DFT results

Q: What does HSE12s give for VRuGe (vanadium ruthenium germanide) (P-6m2)?
A: The DOS near E_F (about ±0.2 eV) is 0.495 states/eV per atom and the average electron speed at the Fermi level is 5.538 10⁵ m/s.

Q: What does r²SCAN with HSE06 band edges give for a Ca antisite on the Zr site (Ca_Zr) in orthorhombic calcium zirconium trioxide (Pnma) (remark: further charges may be stable)?
A: The ZPL energy for electron capture by the -1 charge state is 4.33 eV, the relaxation energy E_rel (electron capture, initial charge -1) is 1.32 eV, the mean phonon energy ħω for electron capture at q = -1 is 53 meV, the lower limit of the Huang-Rhys parameter for electron capture at q = -1 is 25.0, the classical barrier for nonradiative electron capture in the -1 charge state is 1.73 eV and the emission maximum assuming radiative electron capture by a center of charge -1 is 3.02 eV.

Q: What does DFT (PBEsol) give for Cs2NaAsCl6 (Fm-3m)?
A: The volume is 28.4 A^3/atom.

Task: estimate the r2SCAN meta-GGA result for Ba2Nb2TeO10 (Pbca).
Answer: formation energy relative to the convex hull 0.0 meV/atom, cohesive energy 5.86 eV/atom, ρ_calc 5.49 g/cm³ and formation energy per atom including spin-orbit coupling -2.681 eV/atom

Q: What does r2SCAN meta-GGA give for CdHg2ZnS4 (cadmium mercury zinc sulfide) (P3m1)?
A: The elastic stiffness constant C13 is 45.99 GPa, the elastic stiffness constant C33 is 112.0 GPa, the elastic stiffness constant C44 is 15.01 GPa, the polycrystalline Poisson's ratio ν (Hill average) is 0.369, the v_L (polycrystal) is 3.750 km s⁻¹ and the polycrystalline transverse sound velocity is 1.708 km s⁻¹.

Q: What does r²SCAN+rVV10 with HSE06 band edges give for Ba-site La (La_Ba) in BaYAgTe3 (barium yttrium silver telluride) (Cmcm) (in the growth that favours it most)?
A: The defect formation energy of the +1 charge state for E_F at the valence band edge is -0.27 eV and the defect formation energy of the 0 charge state for E_F at the valence band edge is 1.06 eV.

Task: estimate the r²SCAN with HSE06 band edges result for Si-site C (C_Si) in beta-iron disilicide (site 16g at 0.13 0.04 0.73, in the growth that favours it most).
Answer: defect formation energy of the +2 charge state for E_F at the valence band edge 3.20 eV, defect formation energy of the +1 charge state for E_F at the valence band edge 2.95 eV and defect formation energy of the 0 charge state for E_F at the valence band edge 3.34 eV

Q: What does r2SCAN meta-GGA give for the Mössbauer hyperfine parameters of 99Ru in RbFeRu2O8 (rubidium iron ruthenium oxide) (C2/m)?
A: The Ru isomer shift relative to Ru metal is 0.44 mm/s, the Ru quadrupole interaction eQV_zz is 0.41 mm/s, the principal component of the electric field gradient at the ruthenium site is 5.35 ×10²¹ V/m² and the quadrupole asymmetry parameter for ruthenium is 0.36.

In experiments on unstrained SiC (R3m), the volume is 10.36 Å³/atom (diffraction).
Q: What does DFT (PBEsol) give for 87R-carborundum (-1.2% biaxial strain in the (11-20) plane)?
A: The volume is 10.1 A^3/atom.

Q: What does r2SCAN meta-GGA give for sodium indate (R-3m)?
A: The shortest In–O bond length is 2.20 Å and the shortest Na–O bond length is 2.43 Å.

Task: estimate the r²SCAN+rVV10 result for amorphous Hf75Ta20La5 oxide (remark: a learned potential made the glass).
Answer: high-frequency dielectric constant ε_∞ 4.39 and static relative permittivity 20.2

Q: What does MS1 give for HfW2NbSi4 (hafnium tungsten niobium silicide) (Pmm2)?
A: The DOS near E_F (about ±0.2 eV) is 0.489 states/eV per atom.

Task: estimate the r²SCAN+rVV10 result for C5H9CdClN2S3 (P-1).
Answer: average electron effective mass 4.30 m0

Q: What does r²SCAN+rVV10 and r²SCAN give for BaLaAgTe2Se (Cmcm)?
A: The Frohlich constant for electrons is 1.37, the polaron binding energy for electrons is 27 meV, the polaron effective mass m*_p (electron) is 0.76 m0, the Fröhlich electron-phonon coupling parameter for holes is 1.32, the E_b (hole polaron) is 26 meV and the hole polaron effective mass is 0.68 m0.

Q: What does r2SCAN meta-GGA give for Sr2MgPt3Si4 (strontium magnesium platinum silicide) (P-4m2)?
A: The reflectance at a wavelength of 450 nm is 41 %, the reflectance at a wavelength of 550 nm is 52 %, the reflectance at a wavelength of 633 nm is 60 % and the reflectance at a wavelength of 650 nm is 62 %.

Q: What does r2SCAN meta-GGA give for La2FeSi3 (lanthanum iron silicide) (Fmmm)?
A: The elastic constant C44 is 59.6 GPa, the elastic constant C55 is 74.4 GPa and the elastic constant C66 is 58.1 GPa.